First-principles data

[DFT (r2SCAN)] CaCu2O4 in I41/a, at 600 K: lattice thermal conductivity within one 100 nm grain (a) = 5.1 W/(m K), lattice thermal conductivity within one 100 nm grain (b) = 5.1 W/(m K), lattice thermal conductivity within one 100 nm grain (c) = 6.9 W/(m K)
[r2SCAN+rVV10] I4/mmm ZrH₂ (101) deposited on Fm3̄m Cu (111): work of separation = 2.52 J/m², shortest distance across = 1.88 Å, contact potential = -1.05 eV
[DFT (r2SCAN)] K₃Zn₂IrO₆ in C2/m, No. 12: sizes of spin moments (with spin-orbit coupling, Ir) = 0.74 μB
[PET-MAD-S 1.6 (machine-learned potential)] Nb₅S₄ in I4/m, No. 87: volume = 17.4 Å³/atom
[DFT (r2SCAN)] Ag₂ZrS₃ in C2/m, No. 12: electron mass (along b) = 0.82 m_e, electron mass (at 2° from a) = 2.2 m_e, electron mass (at 2° from the normal to the ab plane) = 5.5 m_e
[DFT (r2SCAN)] Hf₂Zr₄Ru₅Pt₂ in P4/m, No. 83: density = 11.87 g/cm³, energy above competing phases = 106 meV/atom, cohesive energy = 6.78 eV/atom, states at Fermi level = 0.32 per eV per atom
[DFT (r2SCAN)] Ni2PdSe4 in Fd-3m: net magnetic moment = 0.06 μB/atom
[WC] AuHg₂GaTe₄ in I4̄2m, No. 121: formation energy = -0.12 eV/atom
[DFT (r2SCAN)] SrLaZn₄ in Imm2, No. 44: states at the Fermi level per eV per atom of its element (Sr 4d) = 0.91, states at the Fermi level per eV per atom of its element (La 5d) = 1.54, states at the Fermi level per eV per atom of its element (La 4f) = 0.19, states at the Fermi level per eV per atom of its element (Zn 3d) = 0.008
[DFT (r2SCAN)] TiNiSi in F4̄3m, No. 216: volume = 14.2 Å³/atom; vs lab value: TiNiSi (Pnma): volume = 13.19 Å³/atom (diffraction)
[r2SCAN+rVV10] Zn₂P₂Se₆ in R3̄, No. 148, (0001) surface, 3 Se termination above P: outer atoms move out from slab middle (Se) = 0.01 Å
[r2SCAN+rVV10 with HSE06 band edges] Ba₂AgSb in Fm3̄m, No. 225, N on the Sb site (N(Sb)), in the growth environment that most promotes this defect: formation energy with Fermi level at valence band top (charge 0) = 2.18 eV
[r2SCAN+rVV10] C₁₂H₁₄I₆N₂ in P1̄, No. 2: elastic constant (C45) = -0.4 GPa, elastic constant (C46) = -0.8 GPa, elastic constant (C56) = 2.9 GPa
[r2SCAN+SOC] CaSnO3 in R-3, holes: Seebeck coefficient at 600 K (doping 1e+18 per cm³) = 879 μV/K, Seebeck coefficient at 600 K (doping 1e+19 per cm³) = 681 μV/K, Seebeck coefficient at 600 K (doping 1e+20 per cm³) = 482 μV/K, Seebeck coefficient at 600 K (doping 1e+21 per cm³) = 284 μV/K
[DFT (r2SCAN)] SrCu₈As₄ in I4/m, No. 87: states at the Fermi level per eV per atom of its element (Sr 4d) = 0.18, states at the Fermi level per eV per atom of its element (Cu 3d) = 0.14, states at the Fermi level per eV per atom of its element (As 4s) = 0.019, states at the Fermi level per eV per atom of its element (As 4p) = 0.46
[DFT (r2SCAN)] Mg5ZnIn2 in P63/mmc: absorption of a small sphere in water (400 to 700 nm) = 6.6 μm²/μm³, absorption of a small sphere in water (700 to 1350 nm) = 3.3 μm²/μm³
[r2SCAN+rVV10] Cmc2₁ Bi₂SiO₅ (100) deposited on F4̄3m AlAs (110): shortest distance across = 1.77 Å
[DFT (r2SCAN)] TmAgSe2 in P212121, self-trapped hole (remark: no self-trapped carrier was found): trapping energy = 0.00 eV
[DFT (r2SCAN)] Ti₅Au₂Al in I4/mmm, No. 139: formation energy = -0.38 eV/atom
[hybrid DFT (HSE06)] Ac₃CoO₆ in Cmc2₁, No. 36: calculated least direct gap = 3.24 eV, calculated band gap with spin-orbit coupling = 3.19 eV
[r2SCAN+rVV10] Ti₀.₅₆Ta₀.₂₅Bi₀.₁₉O₂.₀₃ glass (remark: a learned potential made the glass): Cahill-Pohl minimum thermal conductivity at 300 K = 0.84 W/(m K), Cahill-Pohl minimum thermal conductivity at high temperature = 0.92 W/(m K), longitudinal speed of sound = 4.37 km/s, transverse speed of sound = 2.37 km/s
[r2SCAN+rVV10] Sn5TeS4 in C2/m: electrons per atom (filled shells, Sn 5s) = 1.9, band centre from the Fermi level (filled shells, Sn 5s) = -6.43 eV, electrons per atom (filled shells, Sn 5p) = 1.7, electrons per atom (filled shells, Te 5s) = 1.7, band centre from the Fermi level (filled shells, Te 5s) = -12.03 eV, electrons per atom (filled shells, Te 5p) = 4.3
[CAM-B3LYP] Rb₂AgHoF₆ in I4/m, No. 87: net magnetic moment = 0.40 μB/atom
[HSE06+SOC] interface of Ga₀.₈₇₅Al₀.₁₂₅N with Al₀.₇₅In₀.₂₅N, strained to GaN (0001): calculated first layer's gap = 3.466 eV, calculated second layer's gap = 3.569 eV